| crystal | space group | system | theory | remark | result | expt. |
|---|---|---|---|---|---|---|
| rock-salt NaCl | Fm-3m | -1.5% biaxial strain in the (001) plane | optB88-vdW | without LO-TO splitting | highest zone-center phonon frequency 199 cm-1 | NaCl (Fm-3m): highest zone-centre phonon = 164 cm⁻¹ (film, far-infrared transmission) |
| vacancy-ordered double perovskite rubidium hexachlorostannate(IV) | - | at 1 GPa | r²SCAN | - | volume 28 Å³/atom | Rb2SnCl6 (Fm-3m) at ambient pressure: volume = 28.94 Å³/atom (diffraction) |